DFT results

Task: estimate the r2SCAN result for Zn₆AgNi (P4/mmm, No. 123).
Answer: volume 13.7 Å³ per atom

Q: What does PBEsol give for Cd2PtAg (Pmmm)?
A: The volume is 17.3 Å³ per atom.

Q: What does r2SCAN give for AgZr₄ (I4/mmm, No. 139)?
A: The volume is 21.9 Å³ per atom.

Task: estimate the r2SCAN result for ordered Cs₀.₂₅Rb₀.₇₅Au (R3̄m, No. 166).
Answer: volume 35.6 Å³ per atom

Task: estimate the r2SCAN result for Al₃Cu₂Ni (P3̄m1, No. 164).
Answer: volume 12.4 Å³ per atom

Q: What does HSE06 give for TaCu₃Te₂Se₂ (Cmm2, No. 35)?
A: The volume is 25.6 Å³ per atom.

Q: What does r2SCAN give for Al₅Ni₂PtCo₂ (P4mm, No. 99) (P4mm order with 9% unlike pairs)?
A: The volume is 12.1 Å³ per atom.

Experimentally, CH3NH3AsO2·H2O (P21) has a volume of 9.49 Å³/atom (100 K, diffraction).
Q: What does r²SCAN+rVV10 give for CH₃NH₃AsO₂·H₂O (P2₁, No. 4)?
A: The volume is 9.2 Å³ per atom.

Q: What does GFN1-xTB (tight binding) give for Ag₆Si (R3̄m, No. 166)?
A: The volume is 18.5 Å³ per atom.

Q: What does PBEsol give for Ca3Ta2O3Te4 (P63)?
A: The volume is 22.4 Å³ per atom.

Measurements on C5FeO5 (C2/c) find a volume of 16.01 Å³/atom (diffraction).
Q: What does HSE06+D3 give for C₅FeO₅ (C2/c, No. 15)?
A: The volume is 15.9 Å³ per atom.

Task: estimate the r2SCAN result for Ni₉NbSb₂ (P4/mmm, No. 123).
Answer: volume 12.4 Å³ per atom